DFT results

C10H14O2 (P21) | r2SCAN+rVV10 | average volume per atom 8 Å^3/atom
BaCu2Bi2 (P4/nmm) | r2SCAN+rVV10 | average volume per atom 25 Å^3/atom
NaMgBiI6 (P312) | r2SCAN | average volume per atom 40 Å^3/atom
Al2Ga3N3O3 (Pmm2, No. 25) | HSE06 | average volume per atom 12 Å^3/atom
Nb3AlC (Pm-3m, No. 221) | PBEsol | average volume per atom 15 Å^3/atom
NiPdZn10 (Imm2, No. 44), +2.25% uniaxial strain parallel to [010] | MACE-MPA-0 (machine-learned potential) | average volume per atom 14 Å^3/atom
cubic HgTe (F-43m, No. 216), P = 4 GPa | PET-OMat-S (machine-learned potential) | average volume per atom 34 Å^3/atom [experimental value: HgTe (F-43m) at ambient pressure: volume = 33.70 Å³/atom (diffraction)]
TaVO4 (Cmmm, No. 65) | r2SCAN+U | average volume per atom 11 Å^3/atom
YMgPdCu (F-43m) | r2SCAN | average volume per atom 19 Å^3/atom
Cs2SnCl2I2 (I4/mmm, No. 139) | HISS+SOC | average volume per atom 43 Å^3/atom
RuSiO5 (P21, No. 4) | r2SCAN+rVV10 | average volume per atom 12 Å^3/atom
ordered CaPd2Sb1.5As0.5 (P-4m2, No. 115) | r2SCAN | average volume per atom 22 Å^3/atom
Tl3Y2BiSe6 (C2/m, No. 12) | r2SCAN+rVV10 | average volume per atom 29 Å^3/atom
CsK2At3 (P-3m1, No. 164) | PBEsol | average volume per atom 50 Å^3/atom
In3Al2N5 (I-4m2) | HSE06 | average volume per atom 13 Å^3/atom
CaC2 (P2/m, No. 10) | r2SCAN | average volume per atom 17 Å^3/atom [experimental value: CaC2 (P-1): volume = 16.32 Å³/atom (diffraction)]
FeCoPt2 (Pmm2) | PET-OMat-S (machine-learned potential) | average volume per atom 13 Å^3/atom
ordered CoPSe0.25S0.75 (R3, No. 146) | r2SCAN+rVV10 | average volume per atom 13 Å^3/atom
Ti3PtSi4 (Pm, No. 6), -0.75% uniaxial strain parallel to [001] | r2SCAN | average volume per atom 15 Å^3/atom
NiSnF6 (R-3, No. 148), P = 2.5 GPa | HSEsol | average volume per atom 12 Å^3/atom [experimental value: NiSnF6 (R-3) at ambient pressure: volume = 13.18 Å³/atom (diffraction)]
purple plague (AuAl2) | PBEsol | average volume per atom 18 Å^3/atom [experimental value: volume = 18.00 Å³/atom (diffraction)]
Y2Si3 (Imm2, No. 44) | HSE06 | average volume per atom 21 Å^3/atom
Ag5MnTe6 (C2/m, No. 12) | r2SCAN+rVV10 | average volume per atom 24 Å^3/atom
Ba5AuP (P21/m, No. 11) | r2SCAN+rVV10 | average volume per atom 49 Å^3/atom